Calculations on delta-Ga₃Ni₅ (+2% strain applied along the [100] axis) with DFT-PBE yield a calculated band gap Eg of 0.00 eV. With DFT-r2SCAN, we obtain for Sc₂C (R3̄m) (in the Y₂C lattice) a calculated band gap Eg of 0.00 eV. Calculations on ZnCd₃Te₂Se₂ (Cmm2) (uniaxial strain ∥ [010]: +1.5%, transverse dimensions constant) with DFT (LDA) yield a calculated band gap Eg of 0.37 eV. With HSEsol, we obtain for WICl₃ (C2/m) a calculated band gap Eg of 1.04 eV. Calculations on monazite-type CaSO₄ (P2₁/c) with DD-RSH-CAM yield a calculated band gap Eg of 10.83 eV. Calculations on PtSe2 (P63mc) with DFT-HSE06 yield a calculated band gap Eg of 0.47 eV. As measured, PtSe2 (1T, P-3m1) has a band gap of 0.62 eV (film, bilayer, scanning tunneling spectroscopy). Calculations on CsCl-type AgLi (Pm3̄m) (under biaxial strain of +2% in the (110) plane, other dimensions fixed) with DFT-PBEsol yield a calculated band gap Eg of 0.00 eV. Calculations on the (11-20) surface of rhombohedral Sb (R-3m) (4.4 Å film) with PBEsol+D3(BJ) yield a calculated band gap Eg of 0.00 eV. Measurements on bulk Sb (amorphous) find a band gap of 0.1 eV. Calculations on CaCl₂ (Fm3̄m) with HSE06@PBE yield a calculated band gap Eg of 6.44 eV. Measurements on CaCl2 (Pnnm) find a band gap of 10.5 eV (single crystal, XPS and quantum yield). With DFT-PBE, we obtain for A-La₂O₃ a calculated band gap Eg of 3.86 eV. When La2O3 (P-3m1) is measured, the band gap is 5.4 eV (single crystal, optical absorption edge). With DFT-HSE06, we obtain for BiLuO₃ (R3̄) a calculated band gap Eg of 4.09 eV. Calculations on Ti₆Rb₂O₁₃ (C2/m) with DFT-HSE06 yield a calculated band gap Eg of 4.41 eV. Calculations on Sr(OH)2 (P-3m1) with r2SCAN+rVV10 yield a calculated band gap Eg of 4.39 eV. Calculations on V₂ZnO₆ (C2/m) (spin-paired calculation) with r2SCAN+U yield a calculated band gap Eg of 3.18 eV. As measured, V2ZnO6 (C2) has an optical gap of 2.09 eV (from a Tauc plot for an indirect gap, at an unstated temperature, by diffuse reflectance, on a powder). With DFT-HSE06, we obtain for Sn₂AlCuP₄ (I4̄) a calculated band gap Eg of 1.49 eV. Calculations on Co₂Fe₂BC (Pm) with DFT-PBE yield a calculated band gap Eg of 0.00 eV.